First-principles data

| Crystal | Symmetry | System | experiment | Method | Remark | Result |
|---|---|---|---|---|---|---|
| LaOBiS2 | P4/nmm | sheet, 1 layer | - | PBE+D3 | - | surface EA 4.3 eV |
| Ga2AlP2As | No. 44 | (010) face, 3.9 Å slab | - | PBE0@PBE | - | surface EA 2.9 eV |
| ZnTe | P63mc | (10-10) surface, 3.7 Å film | ZnTe (zincblende, F-43m): surface electron affinity 3.53 eV | HSE06@PBE | - | surface EA 3.1 eV |
| InAlN2 | No. 160 | (11-20) face, 6.7 Å slab | - | PBEsol+D3 | - | surface EA 4.3 eV |
| beta-Ga2O3 | No. 12 | (100) face, 12.1 Å slab | surface electron affinity 4 eV (single crystal, (100) face, photoemission spectroscopy) | PBE0@PBE | - | surface EA 4.3 eV |
| β-H2CdO2 | - | atomically thin sheet, 3 ML | - | HSE06@PBE | - | surface EA 2.2 eV |
| InGaSe2 | No. 164 | atomically thin sheet, 3 ML | - | PBE+D3(BJ) | doubtful | surface EA 4.7 eV |
| In2Ga4SeS5 | - | neutral V_S defect (site 1 of 5) in a sheet, simulation box of 36 atoms | - | r2SCAN+D3(BJ)-ATM | doubtful | EA 4.7 eV |